Simulation summary

In3GaPAs3 (R3m)
functional: PET-OMAD-S (machine-learned potential)
shear modulus (Hill average): 27.37 GPa
Young's modulus (Hill average): 71.01 GPa
elastic constant C11: 98.78 GPa
elastic constant C12: 38.92 GPa
elastic constant C13: 34.48 GPa
elastic constant C33: 112.5 GPa

C$_{19}$H$_{13}$Br$_{2}$N$_{3}$O$_{2}$ (C2/c)
functional: r2SCAN+rVV10 shifted to the HSE06 gap
onset of direct absorption at 1 per μm: 3.56 eV
calculated onset above band gap: 0.06 eV
onset of direct absorption at 10 per μm: 3.71 eV
direct absorption at 589 nm: 0.00 per μm
efficiency of an ideal solar cell 0.5 μm thick by direct absorption: 1.1 %

1T-palladium ditelluride
functional: r2SCAN+rVV10, from the Fermi surface
mean plasma frequency: 5.54 eV
measured: plasma energy 4.5 eV (in the basal plane, 10 K, infrared reflectivity)

Ca$_{2}$LaBiO$_{6}$(11-20) surface (R-3), 6.0-Å-thick slab
functional: PBEsol+D3(BJ)
remark: doubtful: it includes the strain energy of another functional's geometry
surface energy: 1.3 J/m2

RbK3Ru2O8 (P-3m1)
functional: HSE06
calculated band gap: 2.6 eV

Sr$_{3}$GeO (Imma)
functional: r2SCAN+rVV10 shifted to the HSE06 gap
refractive index at long wavelengths: 3.46
electronic permittivity: 11.9
refractive index at 589 nm: 3.42
birefringence at long wavelengths: 0.098
birefringence at 589 nm: 0.069
onset of direct absorption at 1 per μm: 0.65 eV

HfZr2C2 (C2/c)
functional: r2SCAN
states at the Fermi level: 0.45 per eV per atom

Dion–Jacobson layered perovskite CsSr$_{2}$Nb$_{3}$O$_{10}$, Ir$_{\mathrm{Nb}}$ (6-fold site), substituted fraction x = 1/6
functional: r2SCAN
remark: doubtful
substitution energy: 7.7 eV

melt-quenched amorphous hafnium titanium oxide (Hf$_{0.84}$Ti$_{0.16}$O$_{2}$)
functional: r2SCAN+rVV10
remark: a learned potential made the glass
Cahill-Pohl minimum thermal conductivity at 300 K: 0.96 W/(m K)
Cahill-Pohl minimum thermal conductivity at high temperature: 1.1 W/(m K)
longitudinal speed of sound: 4.98 km/s
transverse speed of sound: 2.56 km/s

In$_{2}$SnBr$_{6}$ (R3)
functional: r2SCAN+rVV10 shifted to the HSE06 gap
onset of direct absorption at 1 per μm: 3.23 eV
calculated onset above band gap: 0.53 eV
onset of direct absorption at 10 per μm: 4.00 eV
direct absorption at 589 nm: 0.00 per μm
efficiency of an ideal solar cell 0.5 μm thick by direct absorption: 2.0 %

orthorhombic Sb$_{2}$S$_{3}$ (100)/cubic RbAu (100) junction
functional: r2SCAN+rVV10 with HSE06 band edges
valence offset (film less substrate): -0.44 eV
conduction offset (film less substrate): 1.17 eV

La2CoCu3As4 (P-4m2)
functional: r2SCAN
magnetic moment: 0.0 μB/atom

(100) SmPt4In surface (F-43m, cubic), half a layer of Sm termination above 2 Pt
functional: r2SCAN
surface energy: 1.4 J/m2

BaCa$_{6}$(10-10) surface (R-3), 14.2-Å-thick slab
functional: PBEsol
calculated band gap: 0.0 eV

BiTeSe$_{4}$ (P2/m)
functional: rev-vdW-DF2
volume: 28 Å³/atom

molybdenum sesquisulfide (Mo$_{2}$S$_{3}$) (P2$_{1}$/m), (10-1) facet, S termination above S and MoS
functional: r2SCAN
tensile surface stress averaged over directions: 0.8 N/m